Compound & Space group & Case & Functional & Remark & Result & experiment \\
\hline
BC$_{3}$Sc$_{3}$ & Cmcm & spin-orbit: if heavy & r2SCAN & - & logarithmic mean energy of the phonons that couple 28.1 meV; product of λ and the phonons' mean square energy in r2SCAN, with any correction for spin-orbit coupling 568 meV² & - \\
Mn & R$\bar{3}$m & +2% biaxial strain in the (0001) plane & MS-B86bl & - & computed band gap 0.00 eV & unstrained Mn (β, P4132): band gap = 0 eV (metallic, no gap) \\
Ge$_{2}$O$_{7}$Y$_{2}$ & P4$_{3}$2$_{1}$2 & (100)-oriented surface, terminated by O (out of YGeO$_{2}$) over a half-occupied layer of O, a half-occupied layer of O, YGeO (out of YGeO$_{2}$) and Y & r2SCAN & - & surface energy 1.44 J/m2 & - \\
FeRbSe$_{2}$ & C2/c & - & optB86b-vdW+U & - & largest spin moment on one atom 3.640 μB & ordered moment = 2.66 μB (for Fe, moment perpendicular to chain) \\
Sc4GeTe3 & Cmmm & - & r2SCAN & - & compliances at 0 K (S11) 11.0 1/TPa; compliances at 0 K (S22) 7.49 1/TPa; compliances at 0 K (S33) 10.6 1/TPa; compliances at 0 K (S12) -1.28 1/TPa; compliances at 0 K (S13) -4.81 1/TPa; compliances at 0 K (S23) -1.04 1/TPa & - \\
Hg$_{3}$Th & P6$_{3}$/mmc & - & r2SCAN & - & mean Bader charge (Th) 1.82 e; mean Bader charge (Hg) -0.61 e & - \\
InScTe$_{3}$Zn & Pnma & - & r2SCAN+rVV10 & - & field gradient Vzz (Zn) 1.51 ×10²¹ V/m²; field gradient's asymmetry (Zn) 0.99; quadrupole coupling size (Zn) 4.45 MHz; highest NQR line (Zn) 1.18 MHz; field gradient Vzz (Sc) 1.65 ×10²¹ V/m²; field gradient's asymmetry (Sc) 0.51 & - \\
BaPa$_{2}$Se$_{5}$ & I4/mcm & - & r2SCAN+rVV10 & - & band centre from the Fermi level (filled shells, Se 4p) -3.47 eV & - \\
Ga$_{2}$S$_{2}$Se & Cc & - & r2SCAN & - & electron density of states mass 0.26 m_e; effective density of conduction states at 300 K 3.3e+18 per cm³; distance to the next conduction band 0.44 eV; hole mass 1.2 m_e; hole density of states mass 2.1 m_e; effective density of valence states at 300 K 7.8e+19 per cm³ & - \\
Ga$_{3}$Sc$_{2}$ & Immm & +1.5% biaxial strain in the (100) plane & r2SCAN & - & density of states within about 0.2 eV of the Fermi level 0.642 states/eV per atom; energy relative to the unstrained cell 4.000 meV/atom; mean in-plane stress, positive in tension 2.376 GPa & - \\
CaZn3SeTe3 & R3m & -0.8% biaxial strain in the (0001) plane & PBEsol & - & energy relative to the unstrained cell 0.987 meV/atom; mean in-plane stress, positive in tension -0.676 GPa & - \\
BiCs$_{2}$F$_{6}$ & Fm$\bar{3}$m & (111)-oriented surface, 10.7 Å film & HSE06 & doubtful: it includes the strain energy of another functional's geometry & surface energy 0.04 J/m2 & - \\
Al$_{2}$CoFePt$_{2}$Ti$_{2}$ & P$\bar{4}$m2 & - & r2SCAN & - & mean Bader charge (Ti) 1.48 e; mean Bader charge (Fe) -0.56 e; mean Bader charge (Co) -0.60 e; mean Bader charge (Pt) -2.72 e; mean Bader charge (Al) 1.82 e & - \\
Cu$_{7}$Ir & P4/mmm & - & PET-OMat-S (machine-learned potential) & - & volume 12.2 Å³/atom & - \\
Rb2AgAs3Se6 & P21/c & As on Ag's site & r2SCAN+rVV10 with HSE06 band edges & further charges may be stable & zero phonon line (electron capture at charge +2) 1.50 eV; relaxation energy (electron capture at charge +2) 0.53 eV; mean phonon energy (electron capture at charge +2) 11 meV; lower bound on the Huang Rhys factor (electron capture at charge +2) 47.3; classical barrier to nonradiative capture (electron capture at charge +2) 0.45 eV; emission peak if radiative (electron capture at charge +2) 0.97 eV & - \\
Hf3W on amorphous ZrO2 & - & - & r2SCAN & a learned potential made the glass & work function of the parted electrode 3.556 eV; unrelaxed work of separation 4.174 J/m² & - \\
LiTlZrCl6 & P-31c & - & r2SCAN+rVV10 & - & mean Bader basin volume (Li) 3.6 Å³; mean Bader basin volume (Tl) 32.3 Å³; mean Bader basin volume (Zr) 11.7 Å³; mean Bader basin volume (Cl) 32.8 Å³ & - \\
EuNi4Sb2 & I4/mcm & - & PBEsol & - & bulk modulus 131 GPa & - \\
BaIrLa & P$\bar{3}$m1 & Ir-193 Moessbauer spectrometry & r2SCAN+rVV10 & - & isomer shift against Ir metal (Ir) 3.28 mm/s & - \\
GaS & R$\bar{3}$m & at 300 K & r2SCAN+rVV10 & - & lattice thermal conductivity 23 W/(m K); isotopically pure lattice thermal conductivity 24 W/(m K); lattice thermal conductivity in 100 nm grains 11 W/(m K); lattice thermal diffusivity 14 mm²/s; isochoric heat capacity 1.72 MJ/(m³ K); heat capacity weighted anharmonic linewidth percent of frequency 0.53 & GaS (P63/mmc): thermal conductivity = 10 W/(m K) (single crystal, in the basal plane, 295 K, steady-state heat flow) \\
Pt$_{5}$Zn & C2/m & - & r2SCAN & - & elastic constant (C44) 59.7 GPa; elastic constant (C55) 77.5 GPa; elastic constant (C66) 84.9 GPa; elastic constant (C15) 1.7 GPa; elastic constant (C25) 6.9 GPa; elastic constant (C35) -2.7 GPa & - \\
CaGaO$_{6}$Te & P$\bar{3}$1c & - & r2SCAN & metallic, and in good metals electrons carry most of the heat & bulk over shear modulus 2.57; longitudinal sound speed 5.80 km/s; transverse sound speed 2.93 km/s; mean sound speed 3.29 km/s; Debye temperature 419 K; minimum lattice thermal conductivity 1.2 W/(m K) & - \\
ordered Zr$_{0.5}$Ti$_{0.5}$ & Amm2 & - & r2SCAN & - & permittivity at 633 nm (ε1) -2.3; permittivity at 633 nm (ε2) 26 & - \\
NaPr(SeO$_{4}$)$_{2}$ & P-1 & sodium on the praseodymium site (NaPr), in equilibrium with the phases into which the crystal would decompose & r2SCAN with HSE06 band edges & further charges may be stable & formation energy with Fermi level in mid gap 0.81 eV & - \\